DFT results

formula	symmetry	system	functional	calculated bandgap energy [eV]	experiment
W2MoO9	No. 65	-	DFT (PBE)	0.20	-
K4PtAu2	No. 166	-	hybrid DFT (HSE06)	1.44	-
ZrPtSi	Pnma	-	DFT (r2SCAN)	0.00	-
GdAlO3 perovskite	-	-	DFT (PBE)	3.38	optical gap = 7.08 eV (host exciton energy)
Ca2BeN2	No. 139	-	mBJ	2.39	-
AgNi2Sn	No. 225	-	WC	0.00	-
MgHgS2	No. 115	-3% uniaxial strain parallel to [001]	PBE0	2.88	-
LiAlGe	P4/nmm	-	DFT (PBEsol)	0.00	-
Ba2CaWO6	No. 148	-	DFT (r2SCAN)	3.36	Ba2CaWO6 (I4/m): optical gap = 3.6 eV (at room temperature, from the onset of optical absorption)
Ba6V2W2O17	R-3m	-	hybrid DFT (HSE06)	4.89	-
BiCrCl6	No. 146	-	r2SCAN+rVV10	2.50	-
LiPdCuSi	No. 216	-	DFT (r2SCAN)	0.00	-